Calculated properties

GW (G0W0@PBE) run on SrNbNO₂ (P4mm) finished: calculated smallest direct gap = 3.252 eV [experiment: SrNbNO2 (perovskite, I4/mcm): band gap = 1.8 eV (powder, UV-vis diffuse reflectance spectroscopy)]
HSE06 run on La₂Pd₄BiSb₃ (P4̄m2) finished: density of states within about 0.4 eV of the Fermi level = 0.341 states/eV per atom
dielectric-dependent PBE0 run on amorphous Ta₂Ti₂O₉ on a 4H-SiC substrate (remark: a learned potential made the glass) finished: calculated insulator gap = 5.153 eV
r²SCAN+rVV10 run on LiLa5Te8 (I-4) finished: calculated least direct gap slope with log volume = 1.43 eV, hydrostatic bulk modulus = 49.1 GPa
r²SCAN+U+rVV10 run on Tl₂MnBr₅ (Cm) finished: electrons per atom (filled shells, Tl 6s) = 2.0, band centre from the valence band top (filled shells, Tl 6s) = -3.77 eV, electrons per atom (filled shells, Tl 6p) = 0.8, electrons per atom (filled shells, Mn 3d) = 5.2, band centre from the valence band top (filled shells, Mn 3d) = -3.77 eV, electrons per atom (filled shells, Br 4p) = 5.4
r²SCAN run on CaPt2In7 (I4/mmm) finished: reflectance (450 nm) = 68 %, reflectance (550 nm) = 65 %, reflectance (633 nm) = 65 %, reflectance (650 nm) = 66 %
r²SCAN with HSE06 band edges run on ZnWO₄ (P2/c), F substituting for O (F_{O}), Wyckoff position 4g (0.28, 0.39, 0.06), chemical potential limit giving the lowest defect formation energy (remark: further charges may be stable) finished: formation energy with Fermi level at valence band top (charge +1) = -2.95 eV
r²SCAN+rVV10 run on cesium oxide (0001) [R3̄m] covered by cadmium metaarsenate (101̄0) [P3̄1m] finished: work of separation = 0.851 J/m², shortest distance across = 2.97 Å, interface dipole = 4.78 eV
r²SCAN run on Ba3CaZn8 (P3m1) finished: field gradient Vzz (Ca) = -0.01 ×10²¹ V/m²
r²SCAN run on Na₄SnGe₂S₆ (C2) finished: energy above hull = 8 meV/atom, cohesive energy = 3.49 eV/atom, density = 3.01 g/cm³, formation energy with spin-orbit coupling = -0.947 eV/atom [experiment: Na4SnGe2S6 (monoclinic): density = 3.054 g/cm³ (calculated from X-ray cell)]
r²SCAN run on Ta4AlC3 (P63/mmc) finished: percent change of axes for 1 percent of volume (a) = 0.30, percent change of axes for 1 percent of volume (c) = 0.40
r²SCAN run on LaEr₃S₆ (P2₁/m) (remark: without LO-TO splitting) finished: highest zone-center phonon = 344 cm-1
r²SCAN run on Li₅La₅Si₄N₁₂ (P4̄b2), (100) facet, terminated by Si over LiN, from the bulk band edges finished: surface ionization energy = 4.3 eV
HSE06 run on MnCoB₂ (Pmc2₁) finished: magnetic moment = 1.0 μB/atom [experiment: Co0.5Mn0.5B (alloy, Pnma): saturation moment per atom = 0.4245 μB (VSM)]
HSE06 with spin-orbit coupling where it matters, averaged at 300 K run on Sr₃PbS₄ (I4/mmm), carriers: both finished: mean hole mass in HSE06 = 0.25 mₑ
HSE06@PBE run on CdSnO₂ (Pmn2₁), ε_[010] = +0.75%, uniaxial finished: calculated band gap = 1.4 eV
PBEsol run on ordered PbS₀.₂₅Se₀.₅Te₀.₂₅ (P2/m), under biaxial strain of +1.6% in the (001) plane (remark: without LO-TO splitting) finished: highest zone-center phonon = 161 cm-1
WC run on V2GaC (P63/mmc), +2% biaxial strain in the (0001) plane finished: calculated band gap = 0.0 eV
PBEsol run on Lu₂BiSbO₈ (C2) finished: calculated smallest direct gap = 1.033 eV
r²SCAN run on ordered Mg₀.₂₅Hg₀.₂₅Zn₀.₅S (I4̄2m) finished: largest shear thickness coupling k2 = 3.8 %, largest clamped film e31f = 0.35 C/m², largest harvesting figure = 1.4 GPa
r²SCAN run on Mg₅Cu₂As₄ (P4̄m2), (112) facet finished: surface ionization energy = 4.4 eV
r²SCAN+rVV10 with HSE06 band edges run on vertical WSeTe/platinum ditelluride heterostructure of monolayers finished: electron barrier from the lower sheet into the upper = 0.645 eV
r²SCAN+SOC run on W₂MoTe₆ (P3m1) finished: valence spin splitting = 17 meV, conduction spin splitting = 36 meV
r²SCAN run on ordered La₂AsTe₀.₅S₀.₅ (Imma), (110) facet, 12.2 Å thick film finished: surface energy = 0.6 J/m2
PET-MAD-S 1.6 (machine-learned potential) run on PtCu₃ (P4/nmm) finished: formation energy = 0.0 eV/atom [experiment: PtCu3 (Pm-3m): formation enthalpy = -43.19 kJ/mol (powder, direct synthesis calorimetry)]
r²SCAN+U+rVV10 run on Cu₂Cr₃F₂₁ (P1̄) (remark: the magnetic order is undecided) finished: magnetic moment = 0.0 μB/atom
r²SCAN+rVV10 run on C₁₃H₁₃CuKN₂O₃S (P1̄) finished: electron density of states mass = 9.9 m_e, effective density of conduction states at 300 K = 7.8e+20 per cm³, distance to the next conduction band of its spin = 0.00 eV, distance to the conduction bottom of the other spin = 0.91 eV, hole mass = 15 m_e, hole density of states mass = 12 m_e
PBEsol+SOC run on CsPbCO3F (P-6m2), +0.5% biaxial strain in the (0001) plane finished: lowest optical phonon at the zone centre (negative if imaginary) = -74.81 cm⁻¹
MACE-MPA-0 (machine-learned potential) run on Ba₂Zn₂SiIn (P6̄m2) (remark: without LO-TO splitting) finished: highest zone-center phonon = 195 cm-1
r²SCAN with HSE06 band edges run on Mg2CdZnS4 (I-42m), Mg on Zn's site, in the growth that favours it most finished: formation energy with Fermi level at valence band top (charge +2) = 0.28 eV, formation energy with Fermi level at valence band top (charge 0) = 0.00 eV
r²SCAN+rVV10 run on Cs2MgHf2Te6 (C2/m) finished: energy above hull = 23 meV/atom, cohesive energy = 4.00 eV/atom, density = 5.71 g/cm³, formation energy with spin-orbit coupling = -1.108 eV/atom
diffusion Monte Carlo on cohesion (with LDA's fixed nodes, against r²SCAN+rVV10) run on KLiSe (P4/nmm) finished: correction by diffusion Monte Carlo to the cohesive energy = -0.01 eV per atom